| Formula | Symmetry | Case | measured | Functional | Remark | Highest phonon wavenumber at q = 0 (without LO–TO splitting) [cm⁻¹] |
|---|---|---|---|---|---|---|
| SnPt2S4Se2 | P3m1 | -1.5% uniaxial strain along [1-100] | - | r²SCAN+D3(BJ) | without LO-TO splitting | 349 |
| La₂Ru₃Pt | R-3m | on the lattice of La2Ru3Co | - | DFT (PBEsol) | without LO-TO splitting | 264 |
| GaB3N3As | R3m | on the lattice of AlB3N3As | - | r2SCAN meta-GGA | without LO-TO splitting | 1171 |
| BN (boron nitride) | P-6m2 | -4.5% uniaxial strain along [1-100] | unstrained BN (hexagonal, AA' stacking, P63/mmc): highest zone-centre phonon 1366 cm⁻¹ (Raman spectroscopy) | rev-vdW-DF2 | without LO-TO splitting | 1466 |
| YInHf₂O₇ | Imma | - | - | SevenNet-l3i5 (machine-learned potential) | without LO-TO splitting | 784 |
| ScPt₂Zn | I4/mmm | -2.25% uniaxial strain along [100], other dimensions held | - | MACE-MPA-0 (machine-learned potential) | without LO-TO splitting | 262 |
| C₁₈H₆Mg₃O₁₂ | R-3 | - | - | r²SCAN+rVV10 | without LO-TO splitting | 3166 |
| Li₂InGaSe₄ | I-4 | at 3 GPa | - | DFT (PBEsol) | without LO-TO splitting | 422 |
| NbTiSb | P4/nmm | - | - | PET-MAD-S 1.6 (machine-learned potential) | without LO-TO splitting | 325 |
| BaScZn₂Ge₂ | P-3m1 | - | - | MACE-MPA-0 (machine-learned potential) | without LO-TO splitting | 213 |
| Sr2LaBiO6 | P21/c | - | - | r2SCAN meta-GGA | without LO-TO splitting | 625 |
| CsLiCl₂ | P4/nmm | - | - | r²SCAN+rVV10 | without LO-TO splitting | 387 |